Reported measurements

CsCu5S3 (Pmma, 18 atoms per cell, 300 K, diffraction) by measurement -> unit-cell volume 341 Å³